With N12-SX, we obtain for AlBP2 (space group R3m) (at 6 GPa) a theoretical Eg^dir of 2.590 eV. Calculations on SrCdSn (space group P63mc) with TASK (remark: doubtful: the gap is so narrow that the bands may be crossed or inverted) yield a theoretical Eg^dir of 0.072 eV. Calculations on B3 In2 N5 (space group I4̄m2, tetragonal) with LDA yield a theoretical Eg^dir of 0.659 eV. With GW (G₀W₀@r²SCAN), we obtain for a 2D sheet of Hf3 S8 Ti1 (same cell size and shape as Hf₃TiSe₈) a theoretical Eg^dir of 2.708 eV. With HSE06, we obtain for ZnCN2 (space group P63/mmc) a theoretical Eg^dir of 3.182 eV. With r²SCAN+D3(BJ), we obtain for ZrSnS2Se2 (space group P3m1) a theoretical Eg^dir of 1.574 eV. Calculations on Cs1 H1 S1 (space group P2₁/m, monoclinic) with r²SCAN0 yield a theoretical Eg^dir of 5.195 eV. With PBEsol, we obtain for Ba2InO3F (space group P4/nmm) a theoretical Eg^dir of 2.867 eV. Calculations on MgAg2SnSe4 (space group I-42m) with HSE06 yield a theoretical Eg^dir of 1.016 eV and a directionally averaged hole effective mass (harmonic mean) of 0.314 m_0. Calculations on AgAlIBr3 (space group P1) with PBEsol yield a theoretical Eg^dir of 3.045 eV. With B3LYP, we obtain for O4 Si1 Zn2 (space group I4/mmm, tetragonal) a theoretical Eg^dir of 4.336 eV. Experiment gives O4 Si1 Zn2 (willemite, R-3) a band gap of 5.4 eV. Calculations on Al3P2As (space group P3m1) (at 1 GPa) with MS2 yield a theoretical Eg^dir of 2.871 eV. With DD-RSH-CAM, we obtain for chalcopyrite AgAlSe2 (space group I-42d) (+1% biaxial strain in the (001) plane, other dimensions held) a theoretical Eg^dir of 2.615 eV. Measurements on unstrained AgAlSe2 (I-42d) find a band gap of 2.5 eV. Calculations on Cu3 S2 Ta1 Te2 (space group Cmm2, orthorhombic) with DD-RSH-CAM yield a theoretical Eg^dir of 2.645 eV. Calculations on Mg1 O3 Si1 (space group P2₁/c, monoclinic) with DD-PBE0 yield a theoretical Eg^dir of 8.542 eV. Experimentally, Mg1 O3 Si1 (enstatite, Pbca) has a band gap of 8.8 eV (300 K, normal-incidence specular reflectance). Calculations on Ag1 Ba2 Cd2 Cu1 S5 (space group Cm, monoclinic) ((001) plane strained biaxially by +2.25%) with r²SCANh+SOC yield a theoretical Eg^dir of 1.877 eV, a total energy per atom referenced to zero strain of 6.901 meV/atom and a mean biaxial stress (tension positive) of 2.006 GPa. Calculations on Br2 I1 Rb1 (space group R3̄m, rhombohedral) (+1.2% uniaxial deformation along [0001]) with r2SCAN yield a theoretical Eg^dir of 2.411 eV. Calculations on Ge3 S2 Te1 (space group P3̄m1, trigonal) with WC (remark: doubtful: the gap is so narrow that the bands may be crossed or inverted) yield a theoretical Eg^dir of 0.063 eV. Calculations on monoclinic NO₂ (space group P2₁/c, monoclinic) (external pressure of 6 GPa) with HSE06+D3 yield a theoretical Eg^dir of 4.136 eV. With HSE12, we obtain for Be1 Hg5 Se5 Te1 (space group Pmm2, orthorhombic) a theoretical Eg^dir of 0.384 eV. Calculations on wurtzite InSb (space group P6₃mc, hexagonal) (-4.5% (0001) biaxial strain, out-of-plane dimension fixed) with HSE06 yield a theoretical Eg^dir of 0.672 eV, a total energy per atom referenced to zero strain of 54.50 meV/atom and a mean biaxial stress (tension positive) of -6.082 GPa. Experiment gives unstrained InSb (sphalerite, F-43m) a band gap of 0.17 eV (300 K, direct). With HISS, we obtain for CH₃N₃O₂Se (space group P1̄, triclinic) ((010) plane strained biaxially by +1.6%) a theoretical Eg^dir of 5.922 eV and a directionally averaged hole effective mass (harmonic mean) of 3.893 m_0. With HSE06, we obtain for tetradymite (Bi₂Te₂S) (space group R3̄m, rhombohedral) (shear strain of +3.6% between the [112̄0] and [0001] directions) a theoretical Eg^dir of 0.727 eV. Measurements on unstrained Bi2Te2S (R-3m) find a band gap of 0.22 eV (polycrystal, from the Seebeck coefficient against temperature). Calculations on Cd1 Pb4 S3 Se2 (space group I4mm, tetragonal) (+2.25% (110) biaxial strain, out-of-plane dimension fixed) with HSE06 yield a theoretical Eg^dir of 1.263 eV, a total energy per atom referenced to zero strain of 8.396 meV/atom and a mean biaxial stress (tension positive) of 2.000 GPa.